Computed values

## Cs2TlCl3 [Immm]
LDA results
volume: 35.6 Å³/atom

## tetragonal B2 Co5 Si1 [I4/mcm, no. 140]
r²SCAN results
volume: 9.2 Å³/atom

## monoclinic ordered Hf₀.₅Zr₀.₅N [C2/m, no. 12], (001) biaxial strain, ε = -1%
r²SCAN results
volume: 11.6 Å³/atom

## orthorhombic Co1 Fe5 Ni6 [Immm, no. 71]
PET-OMat-S (machine-learned potential) results
volume: 11.1 Å³/atom

## orthorhombic Cd1 Hg1 S1 Te1 [Pmm2, no. 25]
r2SCAN+rVV10 results
volume: 29.6 Å³/atom

## orthorhombic O4 Pb1 Zn2 [Cmmm, no. 65]
HSE06 results
volume: 12.6 Å³/atom

## CaEuSe2 [R-3m]
r2SCAN+rVV10 results
volume: 27.1 Å³/atom

## orthorhombic Ca1 Ir1 Pt1 Sn4 Sr1 [Amm2, no. 38]
HISS results
volume: 23.2 Å³/atom

## L21 Ni₂ZrGa, spin polarization neglected
r²SCAN results
volume: 13.9 Å³/atom
measured: Ni2ZrGa (Fm-3m): volume = 14.21 Å³/atom (diffraction)

## CoS2 [Pa-3]
revTPSS results
volume: 13.7 Å³/atom
measured: volume = 14.16 Å³/atom (295 K, diffraction)

## orthorhombic Ca1 Ga1 Mg4 [Pmma, no. 51]
r²SCAN results
volume: 24.3 Å³/atom

## In3Al2P2As3 [R3m]
B3LYP results
volume: 26.1 Å³/atom